First-principles data

r2SCAN+rVV10 gives C6H4Ag2AsNO6 (space group No. 4) a valence band DOS mass of 3.5 m0, a valence band effective density of states Nv at 300 K of 1.6e+20 per cm³ and an E(VB) − E(VB−1) of 0.00 eV.

r2SCAN+rVV10 predicts that CoTeS (space group No. 156) has a principal EFG component Vzz at the S site of 1.10 ×10²¹ V/m², an EFG asymmetry (S) of 0.00, an absolute value of the nuclear quadrupole coupling constant of sulfur of 1.85 MHz and a highest S NQR frequency of 0.927 MHz.

r2SCAN+rVV10 predicts that cubic Pd13Te3(111) deposited on hexagonal Mg(0001) has an interface separation energy of 3.35 J m-2, a shortest distance across the interface of 2.52 Å and a contact potential of 0.890 eV.

DD-r2SCANH with spin-orbit coupling gives Cs4GaAlBi4 (space group Pnma) a DD-r²SCANH Eg(min. direct) − Eg(fundamental) of 0.10 eV.

r2SCAN predicts that Ba5Ga6O14 (space group No. 36) (remark: signs depend on the cell's orientation) has a second harmonic generation (SHG) coefficient d32 of -0.23 pm/V, a second harmonic generation (SHG) coefficient d33 of 0.12 pm/V and a second harmonic generation (SHG) coefficient d31 of 0.08 pm/V.

r2SCAN + spin-orbit coupling gives elpasolite Rb2NaCrF6 a spin magnetisation of 0.24 T.

PBEsol gives Ni4Be3Ga (space group Im-3m) a density of 7.16 g/cm^3, a decomposition energy (negative if stable) of 71 meV/atom and a DOS at EF of 0.55 per eV per atom.

HSE06 gives H in an interstitial position (H_i) in Y3ScO6 (space group No. 36) a trap level Et − Ev (+/-) of 3.43 eV and a trap depth Ec − Et (+/-) of 1.97 eV.

r2SCAN+rVV10 gives PSe (space group C2/m) (at 600 K) a κL along a of 0.41 W/m-K, a κL,b of 5.6 W/m-K and a lattice thermal conductivity κl in the c direction of 0.47 W/m-K.

r2SCAN gives Sr5Pt2Ga5 (space group No. 12) a distance between the nearest platinum and gallium atoms of 2.51 Å, a smallest gallium–gallium separation d_min of 2.95 Å, a distance between the nearest strontium and platinum atoms of 3.15 Å and a distance between the nearest strontium and gallium atoms of 3.25 Å.

r2SCAN predicts that a (100)-oriented D03 TaW3 surface (top layer half a layer of W, then TaW) has an E_surf of 4.0 J m-2.

PBEsol gives Cu2SnSb (space group No. 187) an average DOS within approximately ±0.4 eV of the Fermi level of 0.368 states/eV per atom.

r2SCAN gives ScNbRu2 (space group No. 123) a real part of the dielectric function at 633 nm of 18 and an ε2 at 633 nm of 31.

r2SCAN+U shifted to the HSE06 gap gives InV(PO4)2 (space group No. 12) a n(0) of 1.76, an ε∞ of 3.09, a refractive index at 589 nm of 1.78, a long-wavelength refractive-index anisotropy of 0.107, a birefringence Δn at 589 nm of 0.120 and a Vd of 47.

r2SCAN + spin-orbit coupling gives SrBiCuSe3 (space group No. 11) (remark: The undoped crystal's own electrons and holes change the coefficient by 10 μV/K or more up to 10¹⁸ per cm³ at 300 K, up to 10¹⁹ at 600 K and up to 10²⁰ at 900 K, and the second set's often at heavier doping and lower temperature too. Those values, of which some even have their sign reversed, hang on the gap, and on giving electrons and holes the same relaxation time. r2SCAN usually makes a gap too narrow. HSE06 gives these bands a gap of 0.93 eV) a Seebeck coefficient at zero doping and 300 K with 1/τ(E) ∝ DOS(E) of -569 μV K⁻¹, a Seebeck coefficient at zero doping and 600 K with 1/τ(E) ∝ DOS(E) of -279 μV K⁻¹ and a Seebeck coefficient at zero doping and 900 K with 1/τ(E) ∝ DOS(E) of -176 μV K⁻¹.

PBEsol predicts that MgAsSe2Br (space group No. 12) (remark: doubtful) has a hole effective mass (harmonic mean over directions) of 0.706 m0.

Boltzmann equation in the hybrid HSE06 gives MnAsO4 (space group P21/c) (remark: without scattering by spins) a HSE06 anisotropy ratio (max/min) of the lattice thermal conductivity at 300 K of 2.26, a smallest principal value of the lattice thermal conductivity tensor at 300 K (HSE06) of 1.84 W/m-K and an average lattice thermal conductivity at 300 K from the Boltzmann transport equation (HSE06) of 3.02 W/m-K.

HSE06 predicts that K2Al4GeSiAs2 (space group P3m1) has a calculated Eg (direct) of 0.78 eV.

r2SCAN predicts that strontium silicofluoride (SrSiF6) (space group No. 166) has a principal EFG component Vzz at the F site of 11.7 ×10²¹ V/m² and an EFG asymmetry (F) of 0.39.

r2SCAN predicts that TiFePt14 (space group No. 123) has a Ti 3d electron count per atom (filled states) of 2.7, a band center ε_3d − EF of occupied Ti states of -3.05 eV, a Fe 3d electron count per atom (filled states) of 6.3, a band center ε_3d − EF of occupied Fe states of -4.07 eV, a Pt 5d electron count per atom (filled states) of 8.9 and a band center ε_5d − EF of occupied Pt states of -3.51 eV.

r2SCAN+rVV10 with HSE06 band edges predicts that substitutional La on the Ca site (LaCa) in rocksalt calcium monoselenide has a trap level Et − Ev (+/0) of 2.92 eV and a trap depth Ec − Et (+/0) of 0.05 eV.

r2SCAN+rVV10 predicts that Na4SiGeO6 (space group No. 8) (m/n superlattice, m = 1, n = 1) has a volume per atom of 13 Å^3/atom.

r2SCAN gives YPu5P6 (space group No. 12) a net magnetic moment μ of 2.1 μB per atom.

HSE06 predicts that SiPtO4 (space group No. 109) has a lowest optical phonon frequency at Γ (imaginary shown as negative) of 144.6 cm^-1.

HSE06+D3 gives C4Cl4S3 (space group No. 2) (pressurized to 1 GPa) a volume per atom of 20 Å^3/atom. Experimentally, C4Cl4S3 (P-1) at ambient pressure has a volume of 21.18 Å³/atom (180 K, diffraction).

r2SCAN with HSE06's shift gives amorphous As32Sb31Te37 (at.%) (remark: a learned potential made the glass) a refractive index at 1550 nm of 5.084.

r2SCAN gives ScZr2Rh5 (space group No. 55) an unscreened intraband plasma energy of 3.28 eV, a minimum Drude plasma frequency over polarization directions of 2.39 eV, a lowest bulk plasmon energy of 10.11 eV, a solar absorptance αs (opaque) of 43 %, a visible light transmittance of a 10 nm film of 20 % and a hyperbolic spectral bandwidth Δ(ħω) of 0.00 eV.

HSE06 gives a (100)-oriented orthorhombic indium(III) molybdate surface (top layer O, then O and MoO, from the bulk band edges) a surface electron affinity (EA) of 4.0 eV.

PBE0 predicts that the Al-C pair (AlB–CN) in h-boron nitride has an Eb (positive means attraction) for Al_B⁰ + C_N⁺ → (Al_B–C_N)⁺ of 0.59 eV, an Eb (positive means attraction) for Al_B⁰ + C_N⁰ → (Al_B–C_N)⁰ of -0.21 eV and an Eb (positive means attraction) for Al_B⁰ + C_N⁻ → (Al_B–C_N)⁻ of -0.34 eV.

r2SCAN predicts that RbK6NaO (space group No. 1) has an average net Bader charge per Rb atom of -0.25 e, an average net Bader charge per K atom of 0.54 e, an average net Bader charge per Na atom of -1.41 e and an average net Bader charge per O atom of -1.55 e.

r2SCAN+U gives SrBiCdFeO6 (space group No. 7) a calculated Eg (direct) of 1.07 eV.

r2SCAN+rVV10 gives NaMnUSe4 (space group No. 74) a mean Na Bader volume of 9.4 Å^3, a mean Mn Bader volume of 12.1 Å^3, a mean U Bader volume of 20.6 Å^3 and a mean Se Bader volume of 34.3 Å^3.